{"formula": "Sc3Zn2Sn", "sg": "Cmmm", "xc": "DFT-r2SCAN", "compression modulus [GPa]": 78}
{"formula": "MgAg2ZrSe4", "sg": "I-4", "xc": "DFT-HSE06", "compression modulus [GPa]": 46}
{"formula": "Cu13CrSi3S16", "sg": "P-43n", "xc": "DFT-r2SCAN", "compression modulus [GPa]": 90}
{"formula": "Cs2KRh(CN)6", "sg": "P21/c", "xc": "DFT-r2SCAN", "compression modulus [GPa]": 16}
{"formula": "La3Co2ScO9", "sg": "P-3m1", "xc": "r2SCAN+U", "compression modulus [GPa]": 194}
{"formula": "Er3NiGaS7", "sg": "P63", "xc": "DFT-r2SCAN", "compression modulus [GPa]": 70}
{"formula": "TiTa5Pt2", "sg": "P-4m2", "xc": "DFT-r2SCAN", "compression modulus [GPa]": 232}
{"formula": "TaTi5Pt2", "sg": "P-4m2", "case": "fixed TaTi5Fe2 cell", "xc": "DFT-PBEsol", "compression modulus [GPa]": 251}
{"formula": "La4MgRh", "sg": "F-43m", "xc": "DFT-r2SCAN", "compression modulus [GPa]": 43}
{"formula": "Y5SiS5", "sg": "C2/m", "xc": "DFT-r2SCAN", "compression modulus [GPa]": 74}
{"formula": "Ga5P2As3", "sg": "Imm2", "xc": "PET-OMat-S+D3(BJ) (machine-learned potential)", "compression modulus [GPa]": 73}
{"formula": "CaCuP2O7", "sg": "P21/c", "xc": "DFT-r2SCAN", "compression modulus [GPa]": 75}
{"formula": "CaCoZn3", "sg": "Cmcm", "xc": "DFT-r2SCAN", "compression modulus [GPa]": 69}
{"formula": "A15 Nb3Sn", "sg": "Pm-3n", "xc": "RPBE", "compression modulus [GPa]": 156, "measured": "bulk modulus = 165 GPa (A15, 35 K, adiabatic)"}
{"formula": "ZnAl3", "sg": "R-3m", "xc": "DFT-r2SCAN", "compression modulus [GPa]": 92}
{"formula": "AgMnInTe3", "sg": "Cm", "xc": "r2SCAN+rVV10", "compression modulus [GPa]": 43}
{"formula": "PtCuO2", "sg": "R-3m", "xc": "SevenNet-0 (machine-learned potential)", "compression modulus [GPa]": 153}
{"formula": "Mn6Ni16P7", "sg": "Fm-3m", "xc": "DFT-r2SCAN", "compression modulus [GPa]": 196}
{"formula": "Ti2InC", "sg": "P63/mmc", "xc": "revTPSS", "compression modulus [GPa]": 140, "measured": "bulk modulus = 148 GPa (211 MAX phase, hexagonal, powder, 300 K, high-pressure synchrotron XRD in DAC)"}
{"formula": "Ta7V6", "sg": "R-3m", "xc": "DFT-r2SCAN", "compression modulus [GPa]": 208}
{"formula": "LaAuO2", "sg": "P63/mmc", "xc": "DFT-r2SCAN", "compression modulus [GPa]": 106}
{"formula": "HfTa2N", "sg": "I4/mmm", "xc": "DFT-r2SCAN", "compression modulus [GPa]": 229}
{"formula": "SrSn2Sb", "sg": "P4/mmm", "xc": "r2SCAN+rVV10", "compression modulus [GPa]": 48}
{"formula": "BaAg2SnSeS3", "sg": "P1", "xc": "r2SCAN+rVV10", "compression modulus [GPa]": 41}
{"formula": "W2CrB2", "sg": "P4/mbm", "xc": "DFT-r2SCAN", "compression modulus [GPa]": 329}
{"formula": "LaMg5", "sg": "P6/mmm", "xc": "DFT-r2SCAN", "compression modulus [GPa]": 39}
{"formula": "Ag3SbSe2S2", "sg": "C2", "xc": "r2SCAN+rVV10", "compression modulus [GPa]": 39}
{"formula": "MgCu4Zn2", "sg": "I4/mmm", "xc": "DFT-r2SCAN", "compression modulus [GPa]": 113}
{"formula": "ilmenite-type NiMnO3", "xc": "DFT-r2SCAN", "compression modulus [GPa]": 215}
{"formula": "BaCaH2O2At2", "sg": "Cm", "xc": "HSE03", "compression modulus [GPa]": 22}
{"formula": "Y3InSe6", "sg": "Cmc21", "xc": "r2SCAN+rVV10", "compression modulus [GPa]": 58}
{"formula": "CoHfO3", "sg": "P63cm", "xc": "r2SCAN+U", "compression modulus [GPa]": 187}